Calculated properties

formula & symmetry & case & functional & remark & result & measured \\
\hline
zinc blende beryllium oxide & - & temperature: 300, grain: 2 & r²SCAN+rVV10 & - & highest principal lattice thermal conductivity (LTC) at room temperature from an r2SCAN phonon BTE calculation 470.51 W/mK; isotope-pure κ$_{ph}$ at room temperature, averaged over directions (BTE, r2SCAN) 480.67 W/mK; four-phonon contribution to the total scattering rate of heat-carrying phonons at room temperature (BTE, r2SCAN) 5.0 %; Λ$_{50}$ at room temperature (phonon BTE, r2SCAN) 116.4 nm; r2SCAN-BTE κ$_{l}$ ∥ a at room temperature 470.51 W/mK; r2SCAN lattice thermal conductivity κ$_{L}$ in the b direction at room temperature from the phonon Boltzmann equation 470.51 W/mK & BeO (bromellite, P63mc): thermal conductivity = 370 W/(m K) (in the basal plane) \\
Ag$_{2}$HgSiTe$_{4}$ & I-4 & temperature: 300 & r²SCAN+rVV10 & - & highest principal lattice thermal conductivity (LTC) at room temperature from an r2SCAN phonon BTE calculation 0.38 W/mK; isotope-pure κ$_{ph}$ at room temperature, averaged over directions (BTE, r2SCAN) 0.38 W/mK; four-phonon contribution to the total scattering rate of heat-carrying phonons at room temperature (BTE, r2SCAN) 34.5 %; Λ$_{50}$ at room temperature (phonon BTE, r2SCAN) 5.6 nm; r2SCAN-BTE κ$_{l}$ ∥ a at room temperature 0.38 W/mK; r2SCAN lattice thermal conductivity κ$_{L}$ in the b direction at room temperature from the phonon Boltzmann equation 0.38 W/mK & - \\
SrZr(BO$_{3}$)$_{2}$ & R-3 & - & r2SCAN meta-GGA & - & highest principal lattice thermal conductivity (LTC) at room temperature from an r2SCAN phonon BTE calculation 5.24 W/mK & - \\
Ru$_{2}$TiGe & Fm-3m & temperature: 300 & r²SCAN+rVV10 & without scattering by electrons & highest principal lattice thermal conductivity (LTC) at room temperature from an r2SCAN phonon BTE calculation 27.80 W/mK; isotope-pure κ$_{ph}$ at room temperature, averaged over directions (BTE, r2SCAN) 35.61 W/mK; r2SCAN-BTE κ$_{l}$ ∥ a at room temperature 27.80 W/mK; r2SCAN lattice thermal conductivity κ$_{L}$ in the b direction at room temperature from the phonon Boltzmann equation 27.80 W/mK; r2SCAN BTE lattice thermal conductivity along c at room temperature 27.80 W/mK & thermal conductivity = 11.2 W/(m K) (polycrystal, 300 K, less the electrons' part, PPMS thermal transport) \\
CsNaTe & P4/nmm & - & r²SCAN+rVV10 & - & highest principal lattice thermal conductivity (LTC) at room temperature from an r2SCAN phonon BTE calculation 1.50 W/mK & - \\
gallium monoxide (GaO) & Aea2 & temperature: 300 & r2SCAN meta-GGA & - & highest principal lattice thermal conductivity (LTC) at room temperature from an r2SCAN phonon BTE calculation 26.04 W/mK; isotope-pure κ$_{ph}$ at room temperature, averaged over directions (BTE, r2SCAN) 24.14 W/mK; four-phonon contribution to the total scattering rate of heat-carrying phonons at room temperature (BTE, r2SCAN) 6.3 %; Λ$_{50}$ at room temperature (phonon BTE, r2SCAN) 127.9 nm; r2SCAN-BTE κ$_{l}$ ∥ a at room temperature 24.35 W/mK; r2SCAN lattice thermal conductivity κ$_{L}$ in the b direction at room temperature from the phonon Boltzmann equation 20.92 W/mK & - \\
AgIn$_{2}$PSe$_{2}$ & I-4m2 & - & r²SCAN+rVV10 & - & highest principal lattice thermal conductivity (LTC) at room temperature from an r2SCAN phonon BTE calculation 1.63 W/mK & - \\
LaGaSe$_{2}$ & Pm & - & r²SCAN+rVV10 & - & highest principal lattice thermal conductivity (LTC) at room temperature from an r2SCAN phonon BTE calculation 4.00 W/mK & - \\
Ag$_{2}$InGaTe$_{2}$Se$_{2}$ & C2 & - & r²SCAN+rVV10 & - & highest principal lattice thermal conductivity (LTC) at room temperature from an r2SCAN phonon BTE calculation 0.67 W/mK & - \\
NaGaBiSb$_{3}$ & Pnma & temperature: 300 & r²SCAN+rVV10 & - & highest principal lattice thermal conductivity (LTC) at room temperature from an r2SCAN phonon BTE calculation 1.42 W/mK; isotope-pure κ$_{ph}$ at room temperature, averaged over directions (BTE, r2SCAN) 0.75 W/mK; four-phonon contribution to the total scattering rate of heat-carrying phonons at room temperature (BTE, r2SCAN) 14.1 %; Λ$_{50}$ at room temperature (phonon BTE, r2SCAN) 8.7 nm; r2SCAN-BTE κ$_{l}$ ∥ a at room temperature 0.42 W/mK; r2SCAN lattice thermal conductivity κ$_{L}$ in the b direction at room temperature from the phonon Boltzmann equation 1.42 W/mK & - \\
MgCd$_{2}$ZnSe$_{4}$ & I-4 & - & r²SCAN+rVV10 & - & highest principal lattice thermal conductivity (LTC) at room temperature from an r2SCAN phonon BTE calculation 5.21 W/mK & - \\
CuAu-ordered GaAlN2 & P-4m2 & temperature: 300 & r2SCAN meta-GGA & - & highest principal lattice thermal conductivity (LTC) at room temperature from an r2SCAN phonon BTE calculation 158.46 W/mK; isotope-pure κ$_{ph}$ at room temperature, averaged over directions (BTE, r2SCAN) 154.73 W/mK; four-phonon contribution to the total scattering rate of heat-carrying phonons at room temperature (BTE, r2SCAN) 2.0 %; Λ$_{50}$ at room temperature (phonon BTE, r2SCAN) 325.6 nm; r2SCAN-BTE κ$_{l}$ ∥ a at room temperature 158.46 W/mK; r2SCAN lattice thermal conductivity κ$_{L}$ in the b direction at room temperature from the phonon Boltzmann equation 158.46 W/mK & - \\
Ge$_{13}$Se$_{3}$ & Pmma & temperature: 300 & r2SCAN meta-GGA & without scattering by electrons & highest principal lattice thermal conductivity (LTC) at room temperature from an r2SCAN phonon BTE calculation 11.44 W/mK; isotope-pure κ$_{ph}$ at room temperature, averaged over directions (BTE, r2SCAN) 6.39 W/mK; r2SCAN-BTE κ$_{l}$ ∥ a at room temperature 11.44 W/mK; r2SCAN lattice thermal conductivity κ$_{L}$ in the b direction at room temperature from the phonon Boltzmann equation 4.32 W/mK; r2SCAN BTE lattice thermal conductivity along c at room temperature 1.76 W/mK & - \\
LiNbO3-type zinc metastannate & R3c & - & r2SCAN meta-GGA & - & highest principal lattice thermal conductivity (LTC) at room temperature from an r2SCAN phonon BTE calculation 8.80 W/mK & - \\
Cu2ZnIn2S5 & Cm & - & r2SCAN meta-GGA & - & highest principal lattice thermal conductivity (LTC) at room temperature from an r2SCAN phonon BTE calculation 8.69 W/mK; r2SCAN isotope effect P = (κ$_{pure}$ − κ$_{nat}$)/κ$_{nat}$ on the lattice thermal conductivity at room temperature 0.55 % & - \\
chalcopyrite-type LiPN$_{2}$ & - & temperature: 300, grain: 20 & r2SCAN meta-GGA & - & highest principal lattice thermal conductivity (LTC) at room temperature from an r2SCAN phonon BTE calculation 50.75 W/mK; isotope-pure κ$_{ph}$ at room temperature, averaged over directions (BTE, r2SCAN) 47.73 W/mK; four-phonon contribution to the total scattering rate of heat-carrying phonons at room temperature (BTE, r2SCAN) 4.2 %; Λ$_{50}$ at room temperature (phonon BTE, r2SCAN) 72.3 nm; r2SCAN-BTE κ$_{l}$ ∥ a at room temperature 43.15 W/mK; r2SCAN lattice thermal conductivity κ$_{L}$ in the b direction at room temperature from the phonon Boltzmann equation 43.15 W/mK & - \\
BeAlAsPo & R3m & temperature: 300 & r²SCAN+rVV10 & - & highest principal lattice thermal conductivity (LTC) at room temperature from an r2SCAN phonon BTE calculation 53.51 W/mK; isotope-pure κ$_{ph}$ at room temperature, averaged over directions (BTE, r2SCAN) 47.43 W/mK; four-phonon contribution to the total scattering rate of heat-carrying phonons at room temperature (BTE, r2SCAN) 12.0 %; Λ$_{50}$ at room temperature (phonon BTE, r2SCAN) 199.4 nm; r2SCAN-BTE κ$_{l}$ ∥ a at room temperature 53.51 W/mK; r2SCAN lattice thermal conductivity κ$_{L}$ in the b direction at room temperature from the phonon Boltzmann equation 53.51 W/mK & - \\
wurtzite-stannite Cu2CdGeS4 & Pmn21 & - & r2SCAN meta-GGA & - & highest principal lattice thermal conductivity (LTC) at room temperature from an r2SCAN phonon BTE calculation 4.89 W/mK & - \\
ordered GaSb$_{0.8}$P$_{0.2}$ & I-4 & temperature: 300 & r2SCAN meta-GGA & - & highest principal lattice thermal conductivity (LTC) at room temperature from an r2SCAN phonon BTE calculation 18.96 W/mK; isotope-pure κ$_{ph}$ at room temperature, averaged over directions (BTE, r2SCAN) 19.05 W/mK; four-phonon contribution to the total scattering rate of heat-carrying phonons at room temperature (BTE, r2SCAN) 10.3 %; Λ$_{50}$ at room temperature (phonon BTE, r2SCAN) 395.1 nm; r2SCAN-BTE κ$_{l}$ ∥ a at room temperature 18.96 W/mK; r2SCAN lattice thermal conductivity κ$_{L}$ in the b direction at room temperature from the phonon Boltzmann equation 18.96 W/mK & - \\
Mg2FeH6 & Fm-3m & temperature: 300 & r2SCAN meta-GGA & - & highest principal lattice thermal conductivity (LTC) at room temperature from an r2SCAN phonon BTE calculation 7.46 W/mK; isotope-pure κ$_{ph}$ at room temperature, averaged over directions (BTE, r2SCAN) 7.58 W/mK; four-phonon contribution to the total scattering rate of heat-carrying phonons at room temperature (BTE, r2SCAN) 16.0 %; Λ$_{50}$ at room temperature (phonon BTE, r2SCAN) 12.0 nm; r2SCAN-BTE κ$_{l}$ ∥ a at room temperature 7.46 W/mK; r2SCAN lattice thermal conductivity κ$_{L}$ in the b direction at room temperature from the phonon Boltzmann equation 7.46 W/mK & - \\
Li$_{2}$HgGeTe$_{4}$ & I-42m & temperature: 300 & r2SCAN meta-GGA & - & highest principal lattice thermal conductivity (LTC) at room temperature from an r2SCAN phonon BTE calculation 1.64 W/mK; isotope-pure κ$_{ph}$ at room temperature, averaged over directions (BTE, r2SCAN) 1.47 W/mK; four-phonon contribution to the total scattering rate of heat-carrying phonons at room temperature (BTE, r2SCAN) 23.4 %; Λ$_{50}$ at room temperature (phonon BTE, r2SCAN) 48.0 nm; r2SCAN-BTE κ$_{l}$ ∥ a at room temperature 1.64 W/mK; r2SCAN lattice thermal conductivity κ$_{L}$ in the b direction at room temperature from the phonon Boltzmann equation 1.64 W/mK & - \\
HgCd$_{2}$Te$_{3}$ & Cc & - & r²SCAN+rVV10 & - & highest principal lattice thermal conductivity (LTC) at room temperature from an r2SCAN phonon BTE calculation 0.94 W/mK & - \\
Cd$_{2}$HfO$_{4}$ & C2/m & - & r2SCAN meta-GGA & - & highest principal lattice thermal conductivity (LTC) at room temperature from an r2SCAN phonon BTE calculation 7.63 W/mK & - \\
zinc tin nitride (ZnSnN$_{2}$) & Pmc2$_{1}$ & - & r²SCAN+rVV10 & - & highest principal lattice thermal conductivity (LTC) at room temperature from an r2SCAN phonon BTE calculation 64.85 W/mK; isotope effect P = κ$_{pure}$/κ$_{nat}$ − 1 on the lattice thermal conductivity at room temperature in vdW-corrected r2SCAN 18.8 % & - \\